We ran r²SCAN on VMo6S8 (No. 1) and found that its bulk modulus B is 76 GPa.
When CoSb3 (Im-3) is calculated with MS2, the bulk modulus B is 93 GPa. Experimentally, it has a bulk modulus of 93 GPa (skutterudite).
We ran r²SCAN+rVV10 on Ba2SrSnO (Imma) and found that its bulk modulus B is 44 GPa.
We ran r²SCAN+U on CaW2O6 (No. 12) and found that its bulk modulus B is 107 GPa.
We ran r²SCAN+rVV10 on BiCu3O2(SeO3)2Cl (Pmmn) and found that its bulk modulus B is 66 GPa.
We ran r²SCAN+U on CaV2O5 (Pmmn) and found that its bulk modulus B is 80 GPa.
When Ti4MoCo (No. 65) is calculated with r²SCAN, the bulk modulus B is 135 GPa.
We ran r²SCAN on NiFe2O4 (Imma) and found that its bulk modulus B is 190 GPa. When NiFe2O4 (Fd-3m) is measured, the bulk modulus is 198.2 GPa (single crystal, from measured single-crystal elastic constants).
When BaPdGe3 (No. 107) is calculated with r²SCAN, the bulk modulus B is 75 GPa.
When LiIn4Se5 (No. 164) is calculated with r²SCAN, the bulk modulus B is 21 GPa.
We ran r²SCAN on Ti2CrB6 (No. 191) and found that its bulk modulus B is 245 GPa.
When RaBi2O6 (No. 162) is calculated with r²SCAN, the bulk modulus B is 75 GPa.
When WSi5C6 (No. 156) is calculated with HISS, the bulk modulus B is 251 GPa.
When Ti3W4B8 (Immm) is calculated with r²SCAN, the bulk modulus B is 301 GPa.
When US2O9 (No. 2) is calculated with r²SCAN, the bulk modulus B is 29 GPa.
When ordered Sr0.5Ca0.5O (No. 164) (3/3 superlattice) is calculated with r²SCAN, the bulk modulus B is 104 GPa.
We ran r²SCAN on LiRh3O6 (No. 12) and found that its bulk modulus B is 75 GPa.
When Ba2SrPd2 (No. 127) is calculated with r²SCAN, the bulk modulus B is 30 GPa.
We ran r²SCAN+rVV10 on NaSr2Zr2Zn8 (No. 160) and found that its bulk modulus B is 38 GPa.
We ran r²SCAN on Au2AgIn (No. 59) and found that its bulk modulus B is 112 GPa.
We ran r²SCAN on TaMnRhGa (No. 216) and found that its bulk modulus B is 238 GPa.
We ran r²SCAN on Ti8Sb (No. 139) and found that its bulk modulus B is 117 GPa.
When V4W5 (C2/m) is calculated with PET-OMat-S (machine-learned potential), the bulk modulus B is 241 GPa.
We ran r²SCAN on ordered Cd0.5Hg0.5Te (No. 123) and found that its bulk modulus B is 54 GPa.